First-principles data

With r²SCAN, we obtain for ZrTeO5 (C2/c) a bulk modulus of 204 GPa.
With r²SCAN, we obtain for Co2Fe4O9 (P-3c1) a bulk modulus of 219 GPa.
Calculations on Cs2TeCl2Br4 (I4/mmm) with PET-OMat-S+D3(BJ) (machine-learned potential) yield a bulk modulus of 12 GPa.
Calculations on AgNiScF6 (P-31c) with r2SCAN+U yield a bulk modulus of 53 GPa.
With SevenNet-l3i5 (machine-learned potential), we obtain for FeIr7 (Fm-3m) (remark: not the ground state) a bulk modulus of 321 GPa.
Calculations on NbFe4Sn (F-43m) with r²SCAN yield a bulk modulus of 161 GPa.
With r²SCAN, we obtain for La2Rh3IrSb4 (P-4m2) a bulk modulus of 125 GPa.
Calculations on Bi5Ga2O12 (C2/m) with r²SCAN yield a bulk modulus of 129 GPa.
With r²SCAN, we obtain for Nb3Cr3C (Fd-3m) a bulk modulus of 250 GPa.
Calculations on C15 ScIr2 (using the UIr2 cell parameters) with CHGNet 0.3.0 (machine-learned potential) yield a bulk modulus of 190 GPa.
Calculations on MnCrGeF6 (Cc) with r2SCAN+U yield a bulk modulus of 15 GPa.
With PBEsol, we obtain for CdBe3STe3 (R3m) a bulk modulus of 60 GPa.
With r²SCAN, we obtain for BaSiO3 (P-1) a bulk modulus of 66 GPa.
Calculations on RbCdSbBr2Cl4 (C2) with PBEsol yield a bulk modulus of 13 GPa.
Calculations on La2RuRh3 (P63/mmc) with r²SCAN yield a bulk modulus of 145 GPa.
With r2SCAN+U, we obtain for brannerite-type ZnV2O6 a bulk modulus of 62 GPa. In experiments on it, the bulk modulus is 129 GPa (monoclinic ambient phase, 300 K, high-pressure synchrotron powder XRD).
Calculations on HfNb2C2 (R-3m) with r²SCAN yield a bulk modulus of 235 GPa.
Calculations on CaGe2O5 (Pbam) with r²SCAN yield a bulk modulus of 167 GPa.
With r²SCAN, we obtain for TiNb2Fe2Co2Zn (P-4m2) a bulk modulus of 168 GPa.
With r²SCAN, we obtain for Sr2Au6GaSi (R-3m) a bulk modulus of 83 GPa.
Calculations on Mg3Ag4In2 (P-3m1) with r²SCAN yield a bulk modulus of 73 GPa.
Calculations on M'-TmTaO4 with r²SCAN yield a bulk modulus of 158 GPa.
With r²SCAN, we obtain for Nd3NiGaS7 (P63) a bulk modulus of 63 GPa.
With r²SCAN, we obtain for Mg4Ir7Ge6 (Im-3m) a bulk modulus of 178 GPa.
Calculations on Rh4GaGe3 (R3) with r2SCAN+rVV10 yield a bulk modulus of 162 GPa.
Calculations on RhNi4Cu15 (P4/mmm) with MACE-MPA-0 (machine-learned potential) yield a bulk modulus of 142 GPa.
With r²SCAN, we obtain for NaPt3Be2 (P4/mmm) a bulk modulus of 135 GPa.
Calculations on Zn2MgAl2 (I4/mmm) with PBEsol yield a bulk modulus of 71 GPa.
Calculations on Co2IrNi (P4/mmm) with PBEsol yield a bulk modulus of 243 GPa.
With r²SCAN, we obtain for Y2ScN3 (P-3m1) a bulk modulus of 181 GPa.
Calculations on Mg19Zn8N18 (R3m) with r²SCAN yield a bulk modulus of 128 GPa.
Calculations on beta-NaFeO2-type CdGeN2 with r2SCAN+rVV10 yield a bulk modulus of 167 GPa.